Simulation summary

Within DFT (r2SCAN), copper(I) sulfide (R-3m) is found to have a shear modulus G of 11.6 GPa, an elastic modulus (E) of 30.0 GPa, a Poisson ratio of 0.29, a volumetric mass density of 4.40 g/cc, a hydrostatic bulk modulus of 18.0 GPa and a universal anisotropic index of 9.8. Experiment gives Cu2S (phase not stated) a density of 5.6 g/cm³ (293 to 298 K).

LaMnTeO6 (C2/c) was studied in r2SCAN+U, where its elastic tensor component C11 equals 228 GPa, its elastic tensor component C12 equals 109 GPa, its elastic tensor component C13 equals 91.3 GPa, its elastic tensor component C22 equals 257 GPa, its elastic tensor component C23 equals 92.5 GPa and its elastic tensor component C33 equals 174 GPa.

MnRh6Ga (P4/mmm) was studied in DFT (r2SCAN), where its Mn 3d partial density of states at the Fermi level per eV per Mn atom equals 0.40, its Rh 4d partial density of states at the Fermi level per eV per Rh atom equals 0.85, its Ga 4s partial density of states at the Fermi level per eV per Ga atom equals 0.055 and its Ga 4p partial density of states at the Fermi level per eV per Ga atom equals 0.11.

ordered Si0.5Sn0.5 (I-4) was studied in DFT (r2SCAN), where its atomic volume equals 26.8 Å³ per atom.

Within hybrid DFT (HSE06), C40H28N2NiO6 (P-1) is found to have a theoretical lowest direct bandgap of 2.18 eV.

SrB12Cl12 (P31c) was studied in DFT (r2SCAN), where its mean Bader charge on strontium atoms equals 1.72 e, its mean Bader charge on boron atoms equals 0.57 e and its mean Bader charge on chlorine atoms equals -0.71 e.

The (10-110) surface of hexagonal GeSb2Te4 (R-3m) (ending in Te over Sb, from the bulk band edges) was studied in r2SCAN+rVV10, where its surface EA equals 4.12 eV.

Mn2Pd9Ga (P4/mmm) was studied in DFT (r2SCAN), where its total magnetic moment per atom equals 0.82 Bohr magnetons per atom.

ordered AuInTe0.5Se1.5 (C2) was studied in MACE-MPA-0 (machine-learned potential), where its heat of formation equals -0.31 eV/atom.

Cr3Si (Pm-3n) was studied in AM05, where its shear modulus (isotropic average) equals 170 GPa, its isotropic Young's modulus equals 422 GPa, its isotropic Poisson's ratio equals 0.238, its elastic stiffness coefficient c11 equals 524 GPa, its elastic stiffness coefficient c12 equals 140 GPa and its elastic stiffness coefficient c13 equals 140 GPa. Experiment gives it a shear modulus of 137 GPa, a Young's modulus of 351 GPa, a Poisson's ratio of 0.286, a C11 of 415.5 GPa (single crystal, ultrasonic wave speeds) and a C12 of 98.7 GPa.

Within hybrid DFT (HSE06), vanadium tetrabromide (P-42m) is found to have a theoretical lowest direct bandgap of 1.82 eV.

Sr(OH)Br (C2/m) was studied in DFT (r2SCAN), where its frequency of the strongest IR mode equals 584 1/cm, its intensity of the strongest IR band equals 299 km/mol, its total infrared intensity equals 1091 km/mol and its highest infrared-active longitudinal optical mode frequency equals 3793 1/cm.

Cu3Pt (R-3m) (on the lattice of Cu3Ni) was studied in PET-OMat-S (machine-learned potential), where its minimum optical phonon frequency ω_min at the Γ point (imaginary modes negative) equals -44.06 1/cm.

Within v2-sregTM, Ti2InN (R-3m) is found to have an electronic density of states near the Fermi level (within about 0.2 eV) of 0.614 states/eV per atom and an avg. Fermi velocity vF of 2.541 10⁵ m/s.

Within DFT (r2SCAN), LaIr6Ge3Si (P-6m2) is found to have a La 5d partial density of states at the Fermi level per eV per La atom of 0.21, a La 4f partial density of states at the Fermi level per eV per La atom of 0.046, an Ir 5d partial density of states at the Fermi level per eV per Ir atom of 0.45, a Ge 4s partial density of states at the Fermi level per eV per Ge atom of 0.023, a Ge 4p partial density of states at the Fermi level per eV per Ge atom of 0.10 and a Si 3p partial density of states at the Fermi level per eV per Si atom of 0.11.

Within r2SCAN+rVV10, C20H18O8 (P-1) is found to have a density-of-states mass of conduction electrons of 2.7 m_0, a conduction-band effective DOS at room temperature of 1.1e+20 per cm³, a spacing of the two lowest CBs of 0.89 eV, a hole effective mass of 4.5 m_0, a valence band DOS mass of 6.3 m_0 and a VB effective density of states at room temperature of 3.9e+20 per cm³.

MnCu (P4/mmm) was studied in r2SCAN+DMFT at 600 K with a fixed double counting, where its resistivity change with the assumed scattering rate scaled by 0.1 equals 5 %, its paramagnetic PF (DMFT, 600 K) equals 2.2 μW/(cm K²) and its DMFT electronic thermal conductivity κe at 600 K equals 10.97 W/(m K).

A (104) slab of Sc4FeAl3 (P4/mmm) was studied in DFT (r2SCAN), where its E_vac − EF equals 3.78 eV.

Neutral Pt(V) in a sheet of PtV2Te6 (27-atom cell) was studied in DFT (PBEsol), where its electronic density of states near the Fermi level (within about 0.4 eV) equals 0.536 states/eV per atom and its largest atomic spin magnetic moment equals 0.000 μB.

Within hybrid DFT (HSE06), SrTi(PO4)2 (C2/m) is found to have a theoretical lowest direct bandgap of 4.35 eV and a theoretical band-gap energy (incl. SOC) of 4.35 eV. As measured, SrTi(PO4)2 (phase not stated) has an optical gap of 3.6 eV (UV absorption edge, UV-Vis absorption).

Within DFT (r2SCAN), Bi2O3 (P-421c) is found to have a powder SHG coefficient of 2.97 pm/V, a largest nonlinear optical coefficient d with fundamental and second harmonic polarised in the same direction of 4.06 pm/V and a Miller's rule coefficient Δ of 0.028 pm/V.

La3Mg2Ge4 (C2/m) was studied in DFT (r2SCAN), where its elastic tensor component C44 equals 35.7 GPa, its elastic tensor component C55 equals 36.8 GPa, its elastic tensor component C66 equals 60.1 GPa, its elastic tensor component C15 equals 2.9 GPa, its elastic tensor component C25 equals 0.5 GPa and its elastic tensor component C35 equals -0.8 GPa.

Within DFT (r2SCAN), La4YAg (P4/mmm) (remark: metallic, and in good metals electrons carry most of the heat) is found to have a Pugh's ratio B/G of 1.61, a vl of 3.07 km s⁻¹, a transverse sound velocity of 1.79 km s⁻¹, an average sound velocity of 1.99 km s⁻¹, a Debye temperature (ΘD) of 182 K and a glass limit of κ_lat of 0.35 W/(m K).

Ni3Rh (I4/mmm) was studied in DFT (r2SCAN), where its total magnetic moment per atom equals 0.83 Bohr magnetons per atom.

A (100) slab of CuMg6ZnO8 (P4/mmm) (Mg4O4-terminated, with CuMg2ZnO4 beneath) was studied in DFT (r2SCAN), where its E_vac − EF equals 3.57 eV.

AlCr2Se4 (Fd-3m) was studied in DFT (r2SCAN), where its shear modulus G equals 27.8 GPa, its elastic modulus (E) equals 74.4 GPa, its Poisson ratio equals 0.34, its volumetric mass density equals 4.96 g/cc, its hydrostatic bulk modulus equals 75.1 GPa and its universal anisotropic index equals 1.2.

Within DFT (r2SCAN), W2Cr (Cmcm) is found to have an atomic volume of 14.5 Å³ per atom.

Positive charge carriers (holes) in Sr2SnSe3 (Immm) was studied in r2SCAN+SOC, where its S (900 K, doping 1e+18 cm⁻³) equals 701 μV K⁻¹, its S (900 K, doping 1e+19 cm⁻³) equals 504 μV K⁻¹, its S (900 K, doping 1e+20 cm⁻³) equals 305 μV K⁻¹ and its S (900 K, doping 1e+21 cm⁻³) equals 97 μV K⁻¹.

Within r2SCAN with HSE06 band edges, La(Ca) in orthorhombic calcium metagermanate perovskite (in the growth that favours it most) (remark: further charges may be stable) is found to have a formation energy E_f of the defect with charge +1 for a Fermi level at the top of the valence band of -2.81 eV and a formation energy E_f of the defect with charge 0 for a Fermi level at the top of the valence band of 1.05 eV.

BeZn3S2Se2 (Amm2) was studied in DFT (r2SCAN), where its volumetric mass density equals 4.495 g/cc, its mean nearest-neighbour distance equals 2.277 angstrom, its lattice parameter along the a axis equals 3.827 angstrom, its b-axis length equals 7.621 angstrom, its c lattice constant equals 10.82 angstrom and its average Be-site bond length (4 nearest neighbors) equals 2.237 angstrom.

Within DFT (r2SCAN), ordered In0.5Ga0.5 (P4/mmm) is found to have an electronic density of states near the Fermi level (within about 0.2 eV) of 0.391 states/eV per atom.

amorphous B74N26 (2.911 g/cc) was studied in r2SCAN+rVV10 (remark: a learned potential made the glass), where its pressure P equals 8.3 GPa.